We ran HSE03 on Zn4Pt2Ba in I4/mmm, no. 139 (remark: without LO-TO splitting) and found that its highest Γ-point phonon frequency is 206 cm-1. When SnPb3Se3Te in R3m, no. 160 (-2% (0001) biaxial strain) is calculated with PET-OMat-S (machine-learned potential) (remark: without LO-TO splitting), the highest Γ-point phonon frequency is 156 cm-1. When B1 ZrC (+2% uniaxial deformation along [111], cell otherwise fixed) is calculated with rev-vdW-DF2 (remark: without LO-TO splitting), the highest Γ-point phonon frequency is 421 cm-1. Experiment gives unstrained ZrC (Fm-3m) a zone-centre TO phonon of 13 THz, or 434 cm⁻¹ (zone-centre optical mode, TO and LO not distinguished). When Hf3TiIr4 in Imm2 (-1% biaxial strain in the (100) plane) is calculated with MACE-MPA-0 (machine-learned potential) (remark: without LO-TO splitting), the highest Γ-point phonon frequency is 223 cm-1. When WHfCa2O6 in P2_1/c, no. 14 is calculated with r²SCAN+U (remark: without LO-TO splitting), the highest Γ-point phonon frequency is 797 cm-1. We ran SevenNet-l3i5 (machine-learned potential) on Y4Ag in I4/mmm (remark: without LO-TO splitting) and found that its highest Γ-point phonon frequency is 126 cm-1. We ran r²SCAN+D3(BJ) on α-WCl6 (remark: without LO-TO splitting) and found that its highest Γ-point phonon frequency is 410 cm-1. Experiment gives WCl6 (R-3) a highest zone-centre phonon of 409 cm⁻¹ (powder, 295 K, FT-Raman). When Ba8Bi4OF2 in I4/mmm is calculated with r²SCAN+rVV10 (remark: has imaginary modes; without LO-TO splitting), the highest Γ-point phonon frequency is 265 cm-1. We ran N12 on CdSc2S4 in P-42m (on the lattice of CdAl2S4) (remark: without LO-TO splitting) and found that its highest Γ-point phonon frequency is 418 cm-1. When Zn2HgSeTe2 in Imm2, no. 44 is calculated with PBEsol (remark: without LO-TO splitting), the highest Γ-point phonon frequency is 216 cm-1. When SnSc2MgO6 in P-6m2, no. 187 is calculated with rigid-ion Morse (force field) (remark: without LO-TO splitting), the highest Γ-point phonon frequency is 752 cm-1. When AgKF6 in R-3m, no. 166 (at 3 gigapascals) is calculated with LDA (remark: without LO-TO splitting), the highest Γ-point phonon frequency is 652 cm-1. We ran LDA on AsSeBr in P2_1/m, no. 11 (remark: without LO-TO splitting) and found that its highest Γ-point phonon frequency is 259 cm-1. When SrGeN2 in I-42d, no. 122 is calculated with WC (remark: without LO-TO splitting), the highest Γ-point phonon frequency is 725 cm-1. When PbSiGe2 in Pmm2, no. 25 is calculated with PBEsol (remark: without LO-TO splitting), the highest Γ-point phonon frequency is 338 cm-1. We ran HSE06 on Sn2AgAuPd in P3m1, no. 156 (remark: without LO-TO splitting) and found that its highest Γ-point phonon frequency is 170 cm-1. When Fe3Ta2Zr in P4/mmm, no. 123 is calculated with PBEsol (remark: without LO-TO splitting), the highest Γ-point phonon frequency is 227 cm-1. We ran PET-OMat-S (machine-learned potential) on Sc5PtIn4 in P4/mmm (remark: without LO-TO splitting) and found that its highest Γ-point phonon frequency is 247 cm-1. When Y2BaO4 in Pnma, no. 62 is calculated with r2SCAN (remark: without LO-TO splitting), the highest Γ-point phonon frequency is 574 cm-1. When VTiO3 in R3c, no. 161 is calculated with r²SCAN+U (remark: without LO-TO splitting), the highest Γ-point phonon frequency is 644 cm-1. We ran r²SCAN+rVV10 on TiAg3Y3Se8 in R-3m, no. 166 (remark: has imaginary modes; without LO-TO splitting) and found that its highest Γ-point phonon frequency is 227 cm-1. We ran r²SCAN+D3(BJ) on K2PF5 in I4mm (remark: without LO-TO splitting) and found that its highest Γ-point phonon frequency is 721 cm-1. We ran r2SCAN on SrC2N2Se2 in C2/c, no. 15 (remark: without LO-TO splitting) and found that its highest Γ-point phonon frequency is 2086 cm-1. We ran PBEsol on TaPd2Al in P4/mmm (+2% biaxial strain in the (001) plane) (remark: without LO-TO splitting) and found that its highest Γ-point phonon frequency is 291 cm-1.